First-principles data

When orthorhombic Be2ZnS3 (Cmc21) is calculated with AMSET (r2SCAN's bands fitted to HSE06's, with spin-orbit coupling), the p-type carrier mobility at room temperature computed with AMSET is 36 cm²/Vs, the S (AMSET, p = 10¹⁹ cm⁻³, T = 300 K) is 313 uV/K, the electrical conductivity σ computed with AMSET for 10¹⁹ cm⁻³ hole doping at room temperature is 42 S/cm, the AMSET hole mobility along the second-best axis at room temperature is 43 cm²/Vs, the μp from AMSET at room temperature and 10¹⁹ holes/cm³ is 26 cm²/Vs and the inverse hole lifetime due to polar phonons in the impurity-free crystal at room temperature is 44.0 per ps. When LiMgF3 (R3c) is calculated with GGA-PBE, the mass density is 2.82 g/cm^3 and the E_coh is 4.60 eV/atom. When trigonal lead metaniobate (P-3) is calculated with r2SCAN+rVV10, the magnetic moment per atom is 0.00 Bohr magnetons per atom. We ran r2SCAN+rVV10 on rock-salt lanthanum monoxide and found that its average volume per atom is 16.9 Å^3/atom. We ran r²SCAN on LaCuZnAsP (P3m1) and found that its mass density is 6.13 g/cm^3, its energy relative to competing phases is -8 meV atom⁻¹ and its E_coh is 4.00 eV/atom. When TlPd2MoF6 (Fm-3m) is calculated with r2SCAN+U, the maximum local moment m_max is 4.10 μ_B, the Js is 0.37 T and the lowest energy among non-FM spin configurations, referenced to FM is 80 meV per magnetic atom. When monoclinic trichloroisocyanuric acid (Cm) is calculated with r2SCAN+D4, the mass density is 2.00 g/cm^3 and the energy relative to competing phases is 312 meV atom⁻¹. When cubic copper(I) oxide (Pn-3m) (temperature: 300) is calculated with Boltzmann equation in PET-MAD, on a structure that the potential relaxed and DFT didn't, the directionally averaged lattice contribution to the thermal conductivity at room temperature (MLFF + BTE) is 4.26 W m-1 K-1, the κL along the highest-κL direction (BTE, MLIP, 300 K) is 4.26 W m-1 K-1, the κL along the lowest-κ direction at room temperature (MLIP, BTE) is 4.26 W m-1 K-1, the highest-to-lowest directional ratio of lattice thermal conductivity κl at room temperature obtained by solving the BTE with a machine learning potential (MLP) is 1.00, the directionally averaged lattice thermal conductivity κL of the isotopically pure crystal at room temperature from the phonon BTE with an ML potential is 4.32 W m-1 K-1 and the mean relative phonon linewidth at room temperature (BTE, machine-learning potential) is 4.2 %. In experiments on it, the thermal conductivity is 5.58 W/(m K) (cuprite, 299 K). We ran GGA-PBEsol on zirconium tin carbide MAX phase and found that its isochoric thermal pressure coefficient γV at room temperature calculated with PBEsol is 3.04 MPa/K and its absolute value of the average CLTE at room temperature, calculated with PBEsol is 7.4 ppm/K. We ran PBE+D3(BJ) on trigonal ReMo3S5Se3 (P3m1) (-1.6% biaxial strain in the (0001) plane) and found that its out-of-plane strain normal to (0001) is 0.691 %. We ran PBE+D3(BJ) on a two-dimensional crystal of monoclinic MoWTe4 (Cm) (1 layer) and found that its energy of cleavage is 0.58 J m-2. We ran r²SCAN on monoclinic bismuth manganite (C2/c) and found that its mass density is 8.50 g/cm^3, its energy relative to competing phases is 34 meV atom⁻¹, its E_coh is 4.48 eV/atom and its DOS(EF) is 0.04 per eV per atom. In experiments on BiMnO3 (perovskite), the density is 8.43 g/cm³ (from unit-cell volume). We ran PET-OMat-S (machine-learned potential) on tetragonal W2TaNb (P4/mmm) and found that its wavenumber of the lowest-lying optical phonon at the Brillouin zone centre (negative if imaginary) is 130.8 1/cm. When Ruddlesden-Popper barium orthoplumbate (I4/mmm) is calculated with r2SCAN+rVV10, averaged at 300 K, the mean hole effective mass mh* is 1.97 m_0. We ran r²SCAN on monoclinic NaAlPO4F (C2/c) and found that its average volume per atom is 10.2 Å^3/atom. In experiments on it, the volume is 10.22 Å³/atom (diffraction). When BeB2 (R3m) is calculated with GGA-PBEsol, the magnetic moment per atom is 0.00 Bohr magnetons per atom. When Rb3Hg4Ge3F19 (C2/m) is calculated with HSE (remark: without LO-TO splitting), the highest-frequency Γ mode without LO–TO splitting is 682 1/cm. When w-boron nitride (P63mc) (-3% biaxial strain in the (0001) plane) is calculated with GGA-PBEsol, the εs is 6.5. In experiments on unstrained BN (cubic), the static permittivity is 7.1 (polycrystal, 298 K, hot-pressed compact of crystallites, infrared reflectivity oscillator analysis). When delafossite AgCrO2 (R-3m) is calculated with r2SCAN+rVV10, the mass density is 6.78 g/cm^3, the energy relative to competing phases is -20 meV atom⁻¹ and the E_coh is 4.86 eV/atom. Experimentally, it has a density of 6.63 g/cm³ (delafossite type). We ran r²SCAN on Ti2Ni9Sn (R-3m) and found that its magnetic moment per atom is 0.00 Bohr magnetons per atom. When cubic AlAgPtRu (F-43m) is calculated with rVV10, the formation energy from the elements is -0.14 eV/atom. We ran GGA-PBE on tetragonal SnMg2SiN4 (I-4) and found that its B0 is 144 GPa. We ran r²SCAN on cubic PaGe (Fm-3m) and found that its magnetic moment per atom is 0.00 Bohr magnetons per atom. When Zn3O2(OH)2 (P-3m1) is calculated with r²SCAN, the magnetic moment per atom is 0.00 Bohr magnetons per atom. We ran r2SCAN+rVV10 on monoclinic AgNO (C2/m) and found that its mass density is 5.94 g/cm^3, its energy relative to competing phases is 279 meV atom⁻¹ and its E_coh is 3.53 eV/atom. When AgNO (phase not stated) is measured, the density is 5.75 g/cm³ (303 K). When MnHfO3 (Pnma) is calculated with r2SCAN+U, the magnetic moment per atom is 0.00 Bohr magnetons per atom. When hexagonal GaCoLuH2 (P-6m2) is calculated with r2SCAN+rVV10, the formation energy from the elements is -0.42 eV/atom. We ran r²SCAN on cubic Ru2NbTi (Fm-3m) and found that its average volume per atom is 15.1 Å^3/atom. When tetragonal ZnCa2N2 (I4/mmm) is calculated with PBE+D3(BJ), the hole effective mass mh* harmonically averaged over directions is 0.775 m_0. When tetragonal Ir2ThP2 (P4/nmm) is calculated with GGA-PBEsol, the mass density is 13.66 g/cm^3 and the DOS(EF) is 0.46 per eV per atom. When tetragonal LuCsBr4 (I41/a) is calculated with GGA-PBE, the formation energy from the elements is -1.80 eV/atom. We ran GGA-PBE on trigonal V2YK3O8 (P-3m1) and found that its magnetic moment per atom is 0.00 Bohr magnetons per atom.